Simulation summary

Q: What does r2SCAN meta-GGA give for LaIrGeSi$_{2}$ (I4mm, No. 107) (remark: metallic, and in good metals electrons carry most of the heat)?
A: The B/G is 1.85, the longitudinal speed of sound is 5.10 km/s, the transverse sound velocity is 2.86 km/s, the average sound speed v$_{avg}$ is 3.18 km/s, the Debye temperature (Θ$_{D}$) is 356 K and the κ$_{L}$,min is 0.85 W/(m·K).

Task: estimate the r2SCAN meta-GGA result for Sc$_{8}$PdAg$_{2}$ (C2/m, No. 12) (remark: metallic, and in good metals electrons carry most of the heat).
Answer: B/G 2.18, longitudinal speed of sound 5.03 km/s, transverse sound velocity 2.69 km/s, average sound speed v$_{avg}$ 3.00 km/s, Debye temperature (Θ$_{D}$) 320 K and κ$_{L}$,min 0.74 W/(m·K)

Q: What does r2SCAN meta-GGA give for ErWB4 (Pbam)?
A: The B/G is 1.13, the longitudinal speed of sound is 6.99 km/s, the transverse sound velocity is 4.46 km/s, the average sound speed v$_{avg}$ is 4.90 km/s, the Debye temperature (Θ$_{D}$) is 668 K and the κ$_{L}$,min is 1.9 W/(m·K).

Q: What does r2SCAN meta-GGA give for CaAu$_{2}$Zn$_{2}$ (I4/mmm, No. 139) (remark: metallic, and in good metals electrons carry most of the heat)?
A: The B/G is 4.95, the longitudinal speed of sound is 3.24 km/s, the transverse sound velocity is 1.29 km/s, the average sound speed v$_{avg}$ is 1.47 km/s, the Debye temperature (Θ$_{D}$) is 161 K and the κ$_{L}$,min is 0.44 W/(m·K).

Task: estimate the r2SCAN meta-GGA result for WMoNiB$_{2}$ (Imm2, No. 44) (remark: metallic, and in good metals electrons carry most of the heat).
Answer: B/G 1.63, longitudinal speed of sound 7.17 km/s, transverse sound velocity 4.16 km/s, average sound speed v$_{avg}$ 4.62 km/s, Debye temperature (Θ$_{D}$) 634 K and κ$_{L}$,min 1.8 W/(m·K)

Task: estimate the r2SCAN meta-GGA result for phenakite (beryllium silicate).
Answer: B/G 1.83, longitudinal speed of sound 10.5 km/s, transverse sound velocity 5.92 km/s, average sound speed v$_{avg}$ 6.58 km/s, Debye temperature (Θ$_{D}$) 950 K and κ$_{L}$,min 2.9 W/(m·K)
In experiments on it, the longitudinal speed of sound is 10.79 km/s (isotropic average of measured elastic constants), the transverse speed of sound is 5.74 km/s (isotropic average of measured elastic constants), the mean speed of sound is 6.473 km/s (measured elastic constants) and the Debye temperature is 933 K (single crystal, from elastic constants, mean sound speed from measured single-crystal elastic constants).

Q: What does r2SCAN meta-GGA give for Sr$_{2}$Pd$_{4}$Zn$_{3}$Ge (P$\bar{4}$m2, No. 115) (remark: metallic, and in good metals electrons carry most of the heat)?
A: The B/G is 5.76, the longitudinal speed of sound is 3.74 km/s, the transverse sound velocity is 1.41 km/s, the average sound speed v$_{avg}$ is 1.60 km/s, the Debye temperature (Θ$_{D}$) is 176 K and the κ$_{L}$,min is 0.50 W/(m·K).

Task: estimate the r²SCAN+rVV10 result for ZrSe$_{2}$Cl$_{12}$ (Fdd2, No. 43).
Answer: B/G 1.67, longitudinal speed of sound 2.92 km/s, transverse sound velocity 1.69 km/s, average sound speed v$_{avg}$ 1.87 km/s, Debye temperature (Θ$_{D}$) 187 K and κ$_{L}$,min 0.40 W/(m·K)

Task: estimate the r2SCAN meta-GGA result for Gd3MgAlS7 (P63).
Answer: B/G 1.62, longitudinal speed of sound 4.83 km/s, transverse sound velocity 2.81 km/s, average sound speed v$_{avg}$ 3.11 km/s, Debye temperature (Θ$_{D}$) 334 K and κ$_{L}$,min 0.76 W/(m·K)

Task: estimate the r²SCAN+U result for Mn3Nb6O11 (P-3m1).
Answer: B/G 2.55, longitudinal speed of sound 6.99 km/s, transverse sound velocity 3.55 km/s, average sound speed v$_{avg}$ 3.98 km/s, Debye temperature (Θ$_{D}$) 514 K and κ$_{L}$,min 1.5 W/(m·K)

Task: estimate the r2SCAN meta-GGA result for BaCuO$_{2}$Br (Cmcm, No. 63).
Answer: B/G 2.28, longitudinal speed of sound 3.91 km/s, transverse sound velocity 2.06 km/s, average sound speed v$_{avg}$ 2.30 km/s, Debye temperature (Θ$_{D}$) 245 K and κ$_{L}$,min 0.57 W/(m·K)

Task: estimate the r2SCAN meta-GGA result for InGaO$_{2}$ (R$\bar{3}$m, No. 166) (remark: metallic, and in good metals electrons carry most of the heat).
Answer: B/G 1.88, longitudinal speed of sound 6.12 km/s, transverse sound velocity 3.41 km/s, average sound speed v$_{avg}$ 3.80 km/s, Debye temperature (Θ$_{D}$) 486 K and κ$_{L}$,min 1.3 W/(m·K)

Task: estimate the r2SCAN meta-GGA result for Ca$_{3}$Ni$_{6}$PtB$_{2}$ (R$\bar{3}$m, No. 166) (remark: metallic, and in good metals electrons carry most of the heat).
Answer: B/G 2.00, longitudinal speed of sound 5.42 km/s, transverse sound velocity 2.97 km/s, average sound speed v$_{avg}$ 3.31 km/s, Debye temperature (Θ$_{D}$) 413 K and κ$_{L}$,min 1.1 W/(m·K)

Q: What does r2SCAN meta-GGA give for trigonal lithium hexafluorozirconate?
A: The B/G is 1.59, the longitudinal speed of sound is 5.73 km/s, the transverse sound velocity is 3.35 km/s, the average sound speed v$_{avg}$ is 3.72 km/s, the Debye temperature (Θ$_{D}$) is 498 K and the κ$_{L}$,min is 1.4 W/(m·K).

Task: estimate the r2SCAN meta-GGA result for Sr$_{3}$Hf$_{2}$TiO$_{9}$ (P$\bar{3}$m1, No. 164).
Answer: B/G 1.76, longitudinal speed of sound 6.81 km/s, transverse sound velocity 3.87 km/s, average sound speed v$_{avg}$ 4.30 km/s, Debye temperature (Θ$_{D}$) 541 K and κ$_{L}$,min 1.4 W/(m·K)

Task: estimate the r2SCAN meta-GGA result for Na$_{2}$Cd$_{2}$TeO$_{6}$ (C2/m, No. 12).
Answer: B/G 2.06, longitudinal speed of sound 4.52 km/s, transverse sound velocity 2.46 km/s, average sound speed v$_{avg}$ 2.74 km/s, Debye temperature (Θ$_{D}$) 341 K and κ$_{L}$,min 0.92 W/(m·K)